Computed values

double perovskite Ba2TmNbO6, Tm-on-Ba antisite defect, defect formation energy minimized over growth conditions by r2SCAN with HSE06 band edges (remark: further charges may be stable) → defect formation energy of the +1 charge state for E_F at the valence band edge -1.88 eV, defect formation energy of the 0 charge state for E_F at the valence band edge 2.03 eV
tetragonal NbPd5Zn (space group P4/mmm) by r2SCAN → Nb 4d electron count per atom (filled states) 4.0, DOS-weighted average of E − E_F over occupied Nb 4d states -3.14 eV, Pd 4d electron count per atom (filled states) 9.3, DOS-weighted average of E − E_F over occupied Pd 4d states -3.05 eV, Zn 3d electron count per atom (filled states) 10, DOS-weighted average of E − E_F over occupied Zn 3d states -6.95 eV
NaTlSrCl6 (space group P-31c) by r2SCAN+rVV10 → energy separation ΔE to the next valence band 0.00 eV
NdNbO4 (space group C2/c), holes by HSE06 → peak τ-scaled power factor σS²/τ at 300 K 13 ×10¹⁰ W/(m K² s), peak τ-scaled power factor σS²/τ at 600 K 27 ×10¹⁰ W/(m K² s), peak τ-scaled power factor σS²/τ at 900 K 33 ×10¹⁰ W/(m K² s)
tetragonal CuSO4 (space group P-42c) by HSE06 → theoretical band gap E_g 3.16 eV
IrGe (space group Pnma) by r2SCAN → Ir-5d N(E_F) per eV per Ir atom 0.61, Ge-4s N(E_F) per eV per Ge atom 0.055, Ge-4p N(E_F) per eV per Ge atom 0.30
cubic Zr3Co6Ga2 (space group Im-3m) by r2SCAN → saturation magnetization 0.55 T, spin polarization at the Fermi level -10 %
rhombohedral Ti2NbC (space group R-3m) by r2SCAN → principal component of the electric field gradient at the titanium site -0.31 ×10²¹ V/m², Ti-site field-gradient asymmetry parameter 0.00, Ti quadrupolar coupling constant C_Q (absolute value) 1.82 MHz, frequency of the uppermost Ti NQR line 0.391 MHz, principal component of the electric field gradient at the niobium site 1.99 ×10²¹ V/m², Nb-site field-gradient asymmetry parameter 0.00
trigonal RbUTaS6 (space group P312) by r2SCAN+rVV10 shifted to the HSE06 gap → n(E ⊥ c) at 589 nm 3.58, refractive index along the c axis at 589 nm 2.62
a-Si0.6Nb0.4O1.6N0.4/GaN by r2SCAN (remark: a learned potential made the glass) → density of the insulating layer 3.059 g/cm3, ion-clamped dielectric constant of the insulator 3.266
hexagonal Nb2VFe3 (space group P6_3/mmc) by r2SCAN → worst-axis resistivity scaling figure of merit ρ_0 × λ 34.9 ×10⁻¹⁶ Ω m²
rhombohedral KCaBr3(0001) surface (space group R-3), 14.3 Å thick layer by HSE06 → γ_surf 0.11 J/m^2
rhombohedral Li6TlIrO6 (space group R-3m) by r2SCAN → electron mass m* in the basal (ab) plane 7.4 m0, m_e* along c 7.9 m0
TiSe5 (space group Cmcm), at 300 K by r2SCAN+rVV10 → median heat-carrier speed in the least thermally conductive direction 1.8 km s⁻¹, median heat-carrier lifetime in the least thermally conductive direction 38 ps
monoclinic ordered BeBr0.5Cl1.5 (space group Cm) by r2SCAN+rVV10 shifted to the HSE06 gap → static refractive index n(0) 1.70, optical dielectric constant 2.88, RI at 589 nm 1.72, static electronic birefringence 0.060, birefringence value (Δn) at λ = 589 nm 0.063, Abbe value 53
Si5C (space group P-6m2), -3% uniaxial strain along [1-100] by PBEsol → lowest q = 0 optical phonon frequency ν_opt (minus sign if imaginary) 62.28 cm^-1
orthorhombic Yb4Ge3O9F6 (space group Cmcm) by r2SCAN → electron density-of-states effective mass 21 m0, conduction band effective density of states N_c at 300 K 2.4e+21 per cm³, CB1–CB2 separation within the CBM spin channel 0.00 eV, exchange splitting between the conduction band minima of the two spin channels 3.78 eV, m_dh* 14 m0, hole effective density of states (Nv) at 300 K 1.3e+21 per cm³
triclinic BaLa3Y2ScHfO12 (space group P1) by r2SCAN → formation energy -3.73 eV atom⁻¹
Ca7CoN6 (space group Pbcn) by r2SCAN → magnetization M 0.00 μB/atom
sphalerite-type CdSe by BLYP → effective isotropic shear modulus μ 15.2 GPa, E_iso 40.2 GPa, polycrystalline Poisson's ratio ν 0.325, stiffness matrix element C11 50.5 GPa, stiffness matrix element C12 32.1 GPa, stiffness matrix element C13 32.1 GPa [expt.: CdSe (F-43m): Young's modulus 53 GPa (film, on GaSb (211)B substrate, nanoindentation); CdSe (P63mc): shear modulus 15.3 GPa, Poisson's ratio 0.37]
B19 TiAu, (100) plane strained biaxially by -1% by TPSS → D(E) averaged from about 0.2 eV below to about 0.2 eV above E_F 0.836 states/eV per atom, average electron speed at the Fermi level 3.184 10⁵ m/s, spin polarization P close to the Fermi level 22.51 %, largest atomic spin magnetic moment 0.746 μB [expt.: unstrained TiAu (orthorhombic Pmma): ordered moment 0.15 μB (for Ti, neutron diffraction)]
monoclinic ordered La4Sb1.5As1.5 (space group C2) by r2SCAN+rVV10 → La-5d N(E_F) per eV per La atom 1.35, La-4f N(E_F) per eV per La atom 0.13, Sb-5s N(E_F) per eV per Sb atom 0.009, Sb-5p N(E_F) per eV per Sb atom 0.14, As-4s N(E_F) per eV per As atom 0.009, As-4p N(E_F) per eV per As atom 0.13
FeInVF6 (space group C2) by r2SCAN+U → D_calc 3.73 g/cm3
LaHf2Fe9 (space group R-3m) by r2SCAN+SOC → κ (magnetic hardness) 1.10, BH_max limit 295 kJ/m³, magnetic polarization J (spin only) 1.22 T
monoclinic PdAu4Zn (space group C2/m) by r2SCAN → average imaginary part of the interband relative permittivity (800–2500 nm) 21
delafossite AgInO2 (space group R-3m), -2.4% uniaxial strain parallel to [1-100] by HSEsol → theoretical band gap E_g 1.58 eV [expt.: unstrained AgInO2 (R-3m): band gap 2.0 eV]
SrV2O6 (space group Pnma) by GW (G₀W₀@r2SCAN) → theoretical band gap E_g 4.75 eV
hexagonal Zr3MnAl3Si2 (space group P-62m) by SevenNet-l3i5 (machine-learned potential) (remark: without LO-TO splitting) → highest Γ-point phonon frequency 346 cm^-1
monoclinic Ti2Nb4Al3C3 (space group C2/c) by r2SCAN → Ti 3d electron count per atom (filled states) 2.8, DOS-weighted average of E − E_F over occupied Ti 3d states -2.38 eV, Nb 4d electron count per atom (filled states) 4.1, DOS-weighted average of E − E_F over occupied Nb 4d states -3.05 eV, Al 3p electron count per atom (filled states) 2.2, DOS-weighted average of E − E_F over occupied Al 3p states -2.82 eV
MnAu3 (space group P63/mmc) by r2SCAN → d_NN(Au–Au) 2.84 Å, shortest Mn–Au bond length 2.88 Å
Cd3Hg4STe6 (space group R3m) by PET-OMAD-S (machine-learned potential) → formation energy -0.24 eV atom⁻¹
DyNi(SO4)(OH)3 (space group Pnma), at 300 K by r2SCAN+U → cubic force at classical thermal amplitudes (% of harmonic) 15